First-principles data

Crystal & Symmetry & System & Theory & Remark & Result & experimental value \\
\hline
Sc3PtAg2 & Cmmm & - & DFT-r2SCAN & - & reflectance (450 nm) 29 %; reflectance (550 nm) 39 %; reflectance (633 nm) 53 %; reflectance (650 nm) 54 % & - \\
F-43m ZnSe(110) on Fd-3m Si(110) & - & - & r²SCAN+rVV10 & - & work of separation 1.99 J/m²; shortest distance across 2.33 Å; interface dipole -0.322 eV & - \\
Ga$_{3}$In$_{2}$O$_{6}$N & Pmma, orthorhombic & - & DFT-r2SCAN & - & net magnetic moment 0.00 μB/atom & - \\
Y$_{2}$CBr$_{2}$ & R$\bar{3}$m, rhombohedral & T = 300 K & r²SCAN+rVV10 & - & lattice thermal conductivity 6.9 W/(m K); isotopically pure lattice thermal conductivity 7.0 W/(m K); lattice thermal conductivity in 100 nm grains 4.6 W/(m K); lattice thermal diffusivity 4.3 mm²/s; isochoric heat capacity 1.60 MJ/(m³ K); heat capacity weighted anharmonic linewidth percent of frequency 1.7 & - \\
RhPdZn4 & C2/m & - & DFT-r2SCAN & - & volume 13.7 Å³/atom & - \\
Ni$_{2}$SiO$_{4}$ & Fd$\bar{3}$m, cubic & - & PBEsol+U & without LO-TO splitting & highest zone-center phonon frequency 816 cm-1 & highest zone-centre phonon 848 cm⁻¹ (Raman) \\
Rb2AgAsF6 & Fm-3m & on the lattice of Rb2NaAsF6 & DFT-HSE06 & - & computed smallest direct gap 4.703 eV & - \\
SrSeO$_{3}$ & P2$_{1}$/c, monoclinic & - & r²SCAN+rVV10 & - & highest phonon frequency 821 cm-1; highest longitudinal phonon frequency at gamma 821 cm-1; mean phonon frequency 322 cm-1; Debye temperature of the mean phonon frequency 617 K; widest phonon gap 212 cm-1; zero point energy 59.8 meV/atom & - \\
Sr2PdHfO6 & P21/c & - & GW (G0W0 from r²SCAN) & - & computed band gap 3.20 eV & - \\
MgPd$_{3}$O$_{7}$ (magnesium palladium oxide) & R$\bar{3}$, rhombohedral & - & DFT-r2SCAN & - & energy above competing phases 66 meV/atom & - \\
BiO$_{4}$I & Pca2$_{1}$, orthorhombic & point defect Sn$_{\mathrm{Bi}}$ & r²SCAN+rVV10 with HSE06 band edges & further charges may be stable & zero phonon line (hole capture at charge -1) 2.27 eV; relaxation energy (hole capture at charge -1) 1.04 eV; mean phonon energy (hole capture at charge -1) 46 meV; lower bound on the Huang Rhys factor (hole capture at charge -1) 22.5; classical barrier to nonradiative capture (hole capture at charge -1) 0.36 eV; emission peak if radiative (hole capture at charge -1) 1.23 eV & - \\
intermetallic Ba$_{4}$PdAu$_{2}$ & C2/m, monoclinic & - & DFT-r2SCAN & - & states at the Fermi level per eV per atom of its element (Ba 5d) 0.65; states at the Fermi level per eV per atom of its element (Pd 4d) 0.048; states at the Fermi level per eV per atom of its element (Au 5d) 0.027 & - \\